Computed values

fluorite CdF2 (Fm-3m) by DFT (LDA) -> static dielectric constant 7.6 [experiment: static permittivity 8 (cubic fluorite, radio-frequency impedance)]
beta-trisilicon tetranitride, initial symmetry P63/m by DFT-PBEsol -> static dielectric constant 8.3 [experiment: static permittivity 7.9 (ceramic, hot-pressed, at 10 GHz)]
rock-salt lithium fluoride, under uniaxial strain of +1.6% in the [001] direction by DFT (LDA) -> static dielectric constant 8.2 [experiment: unstrained LiF (NaCl structure, Fm-3m): static permittivity 9.27]
hexagonal scandium oxysulphide (P6₃/mmc, No. 194), +1.5% strain along the [1-100] axis, no transverse cell relaxation by DFT-PBEsol -> static dielectric constant 17.5